formula  space group  system  functional  remark  result  lab value
hexagonal Ba3Fe2TeO9  #186  -  r2SCAN+U  without LO-TO splitting  highest-frequency Γ mode without LO–TO splitting 742 1/cm  -
tetragonal Ag2InBS4  #82  Sn-for-In substitution, under the most favorable growth conditions for the defect  r2SCAN with HSE06 band edges  further charges may be stable  ΔHf (EF = E_VBM + Eg/2) 0.55 eV  -
rhombohedral CeIn2GaI6  #146  -  r2SCAN+U  -  Vzz at the Ga nucleus 0.41 ×10²¹ V/m²; Ga quadrupolar asymmetry parameter ηQ 0.00; magnitude of e²qQ/h at the Ga site 1.70 MHz; highest nuclear quadrupole resonance frequency of gallium 0.850 MHz  -
rhombohedral Pt6ZnGa8  #148  -  DFT-r2SCAN  -  real part of the dielectric constant at a wavelength of 633 nm 6.7; optical dielectric constant (imaginary part, 633 nm) 15  -
tetragonal ordered LaGa0.5Al3.5  #99  -  DFT-r2SCAN  -  N(EF) 0.49 per eV per atom  -
cubic Rb4AcPa3O12  #229  -  DFT-r2SCAN  -  lightness (L*) 23; colour parameter a* 0.00; yellowness (b*) -14; C* 14  -
Sc4MgPd5  P4/mmm  -  DFT-r2SCAN  -  Vzz at the Mg nucleus 0.16 ×10²¹ V/m²; Mg quadrupolar asymmetry parameter ηQ 0.00; magnitude of e²qQ/h at the Mg site 0.773 MHz; highest nuclear quadrupole resonance frequency of magnesium 0.232 MHz  -
cubic V6InSi  #200  -  DFT-r2SCAN  -  magnitude of e²qQ/h at the In site 13.3 MHz; highest nuclear quadrupole resonance frequency of indium 2.20 MHz; Vzz at the Si nucleus -0.28 ×10²¹ V/m²; Si quadrupolar asymmetry parameter ηQ 0.04  -
monoclinic Al3P2As  #12  -  HSE12  -  calculated smallest direct gap 1.475 eV  -
SrCaVF6  P-31c  at 300 K  r2SCAN+U  -  κph ∥ a 2.8 W m⁻¹ K⁻¹; phonon thermal conductivity along b 2.8 W m⁻¹ K⁻¹; κL along c 2.8 W m⁻¹ K⁻¹  -
cubic In3GeO6  #206  -  r2SCAN+rVV10  -  minimum ħω_p over polarizations 3.16 eV; second-highest principal plasma energy divided by the highest 1; flat-surface absorptance averaged over the solar spectrum 61 %; visible light transmittance of a film 10 nm thick 95 %; plasmonic figure of merit −ε′/ε″ at 633 nm 0.00; reflectance at 633 nm 2 %  -
monoclinic ordered Sn0.1875Si0.8125  #6  Bi-for-Sn substitution (site 2 of 3), on 1 of 6 sublattice sites  DFT-r2SCAN  -  substitutional energy 1.02 eV  -
rhombohedral Cs2MgMnBr6  #166  -  r2SCAN+U+rVV10 shifted to the HSE06 gap  -  refractive index at 589 nm (E ⊥ c) 1.86; RI at 589 nm (along c) 1.87  -
monoclinic AsTeSe4  #12  -  r2SCAN+rVV10  -  Fermi-level DOS projected onto As 4s orbitals (per eV per As atom) 0.21; Fermi-level DOS projected onto As 4p orbitals (per eV per As atom) 0.032; Fermi-level DOS projected onto Te 5s orbitals (per eV per Te atom) 0.17; Fermi-level DOS projected onto Te 5p orbitals (per eV per Te atom) 0.046; Fermi-level DOS projected onto Se 4p orbitals (per eV per Se atom) 0.54  -
orthorhombic Na4CoAuO5  #63  -  DFT-HSE06  -  maximum absolute site-projected moment within Co spheres 2.82 μ_B; maximum absolute site-projected moment within O spheres 0.38 μ_B  -
FeV2O6  P1  -  r2SCAN+U shifted to the HSE06 gap  -  calculated E_onset − Eg 0.15 eV; direct absorption onset at α = 10 μm⁻¹ 1.54 eV; absorption coefficient at 589 nm from direct transitions 0.20 per μm; ideal PCE at 0.5 μm absorber thickness (direct transitions only) 20.4 %  -
monoclinic IrS2O8  #12  -  r2SCAN+D3(BJ)  -  unit-cell parameter a 9.467 Å; length of lattice vector c 4.587 Å  -
trigonal BiGaTeO6  #149  p-type conduction  HSE06 + SOC  -  highest power factor normalised by the relaxation time at 300 K 6.2 ×10¹⁰ W/(m K² s); highest power factor normalised by the relaxation time at 600 K 24 ×10¹⁰ W/(m K² s); highest power factor normalised by the relaxation time at 900 K 49 ×10¹⁰ W/(m K² s)  -
rhombohedral GaTe  #166  temperature: 300 K  r2SCAN+rVV10  -  median speed of heat-carrying phonons along the lowest-κ direction 0.90 km s⁻¹; median lifetime of heat-carrying phonons along the direction of lowest thermal conductivity 95 ps  -
cubic NbCo5  #216  -  DFT-r2SCAN  -  unscreened plasma frequency 3.08 eV; r.m.s. Fermi speed 2.20 ×10⁵ m/s; figure of merit ρ0λ 14.7 ×10⁻¹⁶ Ω m²; spin polarization of the current 55 %  -
ZrMo2O8  C2/m  Al on Zr's site  DFT-HSE06  -  (2+/3+) CTL above the VBM 1.12 eV; (2+/3+) CTL below the CBM 3.31 eV; (1-/2+) CTL above the VBM 1.26 eV; (1-/2+) CTL below the CBM 3.17 eV  -
tetragonal SrHfO3  #99  -  DFT-r2SCAN  -  G-modulus 96.0 GPa; Young modulus 242 GPa; Poisson's ratio ν 0.26; ρ 7.47 g/cc; K 168 GPa; A^U 0.35  SrHfO3 (Pnma): Young's modulus 219.8 GPa (polycrystal); SrHfO3 (orthorhombic perovskite, Pnma): shear modulus 87.9 GPa (ceramic, 298 K, 91% dense, ultrasonic pulse-echo); SrHfO3 (perovskite): density 7.74 g/cm³ (from unit-cell volume)
rhombohedral Y3Ni7Si2  #166  -  DFT-r2SCAN  -  absorption cross section per unit volume of a small sphere in water from 400 to 700 nm 19 μm²/μm³; absorption cross section per unit volume of a small sphere in water from 700 to 1350 nm 5.0 μm²/μm³  -
C2H8ClNOPb  P-1  -  G0W0+BSE  -  lowest direct exciton binding energy 1.809 eV; lowest optically allowed excitonic transition energy 3.358 eV  -
tetragonal ordered TiFeCoIn0.5Al0.5  #115  -  DFT-r2SCAN  -  reflection dip wavelength λ_dip 650 nm; dip reflectance 44 %  -
orthorhombic Sr2Rh5Ga4  #69  -  DFT-r2SCAN  -  magnitude of e²qQ/h at the Ga site 39.7 MHz; highest nuclear quadrupole resonance frequency of gallium 21.6 MHz  -
tetragonal CaZn12  #139  -  DFT-r2SCAN  -  stiffness matrix element C11 167 GPa; stiffness matrix element C12 33.3 GPa; stiffness matrix element C13 54.7 GPa; stiffness matrix element C33 120 GPa; stiffness matrix element C44 46.2 GPa; stiffness matrix element C66 44.1 GPa  -
D0a TaNi3(010)/InSe(0001) (P63/mmc) interface  -  -  r2SCAN+rVV10  -  shortest film–substrate distance 2.26 Å; interfacial dipole energy -0.02 eV  -
calcite-type VBO3  #167  -  PBE+U  -  calculated electronic band gap 1.42 eV  -
Ba2TiTaO6  Fm-3m  -  DFT-PBEsol  -  volume per atom 13.0 Å^3/atom  -
cubic BaGd2O4  #227  (110) surface, outermost layer half a plane of Gd, subsurface O  DFT-r2SCAN  -  local magnetic moment of the topmost Gd atoms 6.69 μ_B  -
orthorhombic Ca3VN3  #63  H interstitial  r2SCAN with HSE06 band edges  -  number of unpaired spins in charge state +1 0.00; number of unpaired spins in charge state 0 1  -